{"compound": "BaY2NiO5", "space_group": "Immm", "method": "r2SCAN+U", "net spin moment [μ_B/atom]": 0.00}
{"compound": "ScCr2Ga4", "space_group": "I4/mmm", "method": "r²SCAN", "net spin moment [μ_B/atom]": 0.00}
{"compound": "MnB2", "space_group": "P6/mmm", "system": "ε = +2.4% along [0001], all other strain components zero", "lab value": "unstrained MnB2 (AlB2 type, P6/mmm): saturation moment per atom = 0.0633 μB", "method": "r²SCAN", "net spin moment [μ_B/atom]": 0.00}
{"compound": "Na2Sr9Ni4O18", "space_group": "P321", "method": "r²SCAN", "net spin moment [μ_B/atom]": 0.00}
{"compound": "Nb2MoTe4", "space_group": "P1", "method": "r2SCAN+rVV10", "net spin moment [μ_B/atom]": 0.00}
{"compound": "V7Sb3O24", "space_group": "P1", "method": "r2SCAN+U", "net spin moment [μ_B/atom]": 0.06}
{"compound": "ThSb", "space_group": "Pm-3m", "method": "r2SCAN+rVV10", "net spin moment [μ_B/atom]": 0.34}
{"compound": "VMnCoGa", "space_group": "F-43m", "lab value": "VMnCoGa (alloy, Fm-3m): saturation moment per atom = 0.0925 μB (5 K, magnetization)", "method": "r²SCAN", "net spin moment [μ_B/atom]": 0.00}
{"compound": "Zr3Ta2C5", "space_group": "R-3m", "method": "r²SCAN", "net spin moment [μ_B/atom]": 0.00}
{"compound": "Zn2TeS", "space_group": "I-42d", "method": "r2SCAN+rVV10", "net spin moment [μ_B/atom]": 0.00}
{"compound": "Ti3Co2", "space_group": "P4/mmm", "system": "(110) surface plane, 4.2 Å thick layer", "method": "PBEsol", "remark": "doubtful: two programs disagree under PBEsol", "net spin moment [μ_B/atom]": 0.00}
{"compound": "Sc4FeCu", "space_group": "P4/mmm", "method": "r²SCAN", "net spin moment [μ_B/atom]": 0.00}
{"compound": "ZnBe2Se3", "space_group": "P61", "method": "r2SCAN+rVV10", "net spin moment [μ_B/atom]": 0.00}
{"compound": "La2InGa2", "space_group": "P4/mbm", "method": "r²SCAN", "net spin moment [μ_B/atom]": 0.00}
{"compound": "Ca2La3Ge3", "space_group": "P63/mcm", "method": "r²SCAN", "net spin moment [μ_B/atom]": 0.00}
{"compound": "NdRh2Pt3", "space_group": "Cmmm", "method": "HSE06", "net spin moment [μ_B/atom]": 0.49}